First-principles data

r2SCAN gives BaHgPb (P63/mmc) a density of 8.47 g/cm³, an energy above competing phases of 10 meV/atom, a cohesive energy of 2.41 eV/atom and a states at Fermi level of 0.07 per eV per atom. r2SCAN+rVV10 predicts that CaZnIn2 (I4/mcm) has a formation energy of -0.30 eV/atom. GW (G0W0@PBE) gives tetragonal lead titanate (P4mm) (+1.6% uniaxial deformation along [001]) a theoretical smallest direct gap of 4.352 eV. vdW-DF-cx gives HfPtSi (F-43m) a bulk modulus of 182 GPa. r2SCAN+rVV10 predicts that BaPbSe4Tl2 (I222) has a magnetic moment of 0.00 μB/atom. PBE gives Y2AlN3 (P-3m1) a volume of 12.7 Å³/atom. HSE06 gives GaO3Rh (Pna2_1) a theoretical band gap of 3.22 eV. SevenNet-0 (machine-learned potential) gives ordered CoCuAl0.5In0.5 (P3m1) (m/n superlattice, m = 1, n = 1) an elastic constant C44 of 45.91 GPa, a Poisson's ratio (Hill average) of 0.358, a longitudinal speed of sound in a polycrystal of 4.919 km/s, a transverse speed of sound in a polycrystal of 2.314 km/s and an elastic Debye temperature of 322.7 K. r2SCAN predicts that PbFCl-type lanthanum fluoride selenide (P4/nmm) has a volume of 20.6 Å³/atom. PBEsol predicts that ordered LiBr0.5Cl0.5 (P4/mmm) has a shear modulus (Hill average) of 21.07 GPa, a Young's modulus (Hill average) of 51.78 GPa, a highest zone-centre vibration of the computed cell of 282.5 cm⁻¹, an energy of mixing from LiCl and LiBr in the Fm-3m structure of 15.36 meV/atom, a Poisson's ratio (Hill average) of 0.229 and a longitudinal speed of sound in a polycrystal of 4.493 km/s. PBE predicts that calcium hexaboride (Pm-3m) has a volume of 10.2 Å³/atom. Experiment gives it a volume of 10.21 Å³/atom (diffraction). GW (G0W0@PBE) predicts that 2H-silicon has a theoretical smallest direct gap of 1.636 eV. Experiment gives Si (Fd-3m) a smallest direct gap of 3.29 eV (at 300 K, by electroreflectance, on a single crystal).